First-principles data

Sr2CoFeO6 (space group Cmmm)
functional: r²SCAN+U
electrons per atom (filled shells, Co 3d): 6.8
band centre from the Fermi level (filled shells, Co 3d): -5.07 eV
electrons per atom (filled shells, Fe 3d): 5.6
band centre from the Fermi level (filled shells, Fe 3d): -5.88 eV
electrons per atom (filled shells, O 2p): 5.1
band centre from the Fermi level (filled shells, O 2p): -2.53 eV

RbSrBr3 (space group R-3)
functional: r²SCAN+rVV10
electron mass (in the ab plane): 0.40 m_e
electron mass (along c): 0.41 m_e

ZrO2 with a Pt3Mn metal gate
functional: r²SCAN with HSE06 band edges
remark: a learned potential made the glass; doubtful
hole barrier: 2.957 eV

IrCd2 (space group Fm-3m)
functional: r²SCAN
energy of formation: 0.26 eV per atom

PuNi2Si2 (space group I4/mmm), neutral antisite Pu on the Ni sublattice (Pu_Ni), 40-atom cell
functional: PBEsol
mean outward shift of the defect site's first shell of neighbours: 0.304 Å
largest shift of a host atom: 0.488 Å

Ni5Rh4Zn (space group C2/m)
functional: r²SCAN + spin-orbit coupling
magnetic anisotropy constant: 1.65 MJ/m³
magnetic anisotropy energy: 0.14 meV per magnetic atom
magnetic anisotropy field: 6.3 T
magnetic hardness parameter: 2.17
bound on the energy product: 87 kJ/m³
spin magnetisation: 0.66 T

Cu2HgPbS4 (space group I-42m), +1% biaxial strain in the (001) plane
functional: r²SCAN
lattice constant a: 5.684 Å
lattice constant c: 11.06 Å
density: 6.165 g/cm³
mean distance to the nearest neighbour: 2.377 Å
shortest distance from S to its first shell of neighbours: 2.306 Å
longest distance from S to its first shell of neighbours: 2.607 Å

CaZnGa3 (space group I-4m2)
functional: PET-OMat-S (machine-learned potential)
volume: 20.0 Å³ per atom

Hf3MnIr2 (space group P4/mmm)
functional: r²SCAN
unscreened plasma energy of free electrons: 5.18 eV
least unscreened plasma energy over polarisations: 3.25 eV
lowest plasmon: 15.91 eV
sunlight absorbed by an opaque piece: 45 %
daylight through a 10 nm film: 23 %
width of hyperbolic range: 0.00 eV

Ba2Zn2O2TeSe (space group P3m1)
functional: r²SCAN
static permittivity: 11.6

ZnTe0.3125Se0.6875/Ge interface, pseudomorphic on GaAs(110)
functional: HSE06 + spin-orbit coupling
hole barrier from the first layer into the second: -0.994 eV
calculated first layer's gap: 1.943 eV
calculated second layer's gap: 0.711 eV

BaCuF4 (space group Cmc21), at 300 K
functional: r²SCAN
lattice thermal conductivity (a): 1.3 W/(m K)
lattice thermal conductivity (b): 0.94 W/(m K)
lattice thermal conductivity (c): 1.6 W/(m K)

Au3Sn4 (space group C2/m)
functional: SevenNet-l3i5 (machine-learned potential)
lowest optical phonon at the zone centre (negative if imaginary): 15.59 cm⁻¹

trirutile CoTa2O6
functional: B3LYP
volume: 11.7 Å³ per atom
experimental value: volume 11.43 Å³/atom (diffraction)

FeCr2TiO6 (space group P1)
functional: HSE06
sizes of the largest moments within atomic spheres (Fe): 3.35 μB
sizes of the largest moments within atomic spheres (Cr): 2.48 μB

La2Rh2Zn3 (space group C2/m)
functional: r²SCAN
plasma frequency: 3.35 eV
rms Fermi velocity: 4.24 ×10⁵ m/s
resistivity times mean free path: 19.7 ×10⁻¹⁶ Ω m²
lowest plasma frequency: 2.79 eV
highest plasma frequency: 3.96 eV
resistivity times mean free path along best axis: 14.8 ×10⁻¹⁶ Ω m²